{"formula": "KSiF5", "sg": "Imm2", "xc": "HSE06", "calculated least direct gap [eV]": 9.05, "calculated band gap with spin-orbit coupling [eV]": 9.05}
{"formula": "Tl3TaTe4", "sg": "Pnma", "xc": "HSE06", "calculated least direct gap [eV]": 1.88}
{"formula": "SnS", "sg": "P213", "lab value": "SnS (orthorhombic puckered-layer (Pmcn), Pnma): smallest direct gap 1.28 eV (300 K, polarized reflection/transmission)", "xc": "r²SCAN+rVV10", "calculated least direct gap [eV]": 1.86}
{"formula": "Cs3Mg2CoH9", "sg": "C2/m", "xc": "HSE06", "calculated least direct gap [eV]": 1.43}
{"formula": "Tl4FeCl6", "sg": "Cc", "xc": "r²SCAN+U+rVV10", "calculated least direct gap [eV]": 2.94, "calculated band gap with spin-orbit coupling [eV]": 2.78}
{"formula": "SrSbS2F", "sg": "P-1", "xc": "HSE06", "calculated least direct gap [eV]": 2.10, "calculated band gap with spin-orbit coupling [eV]": 2.04, "calculated least direct gap with spin-orbit coupling [eV]": 2.08}
{"formula": "MgAgAs-type ErPtSb", "xc": "HSE06", "remark": "4f levels left out", "calculated least direct gap [eV]": 0.67}
{"formula": "CsAmNb2O7", "sg": "Pmc21", "xc": "HSE06", "calculated least direct gap [eV]": 2.70}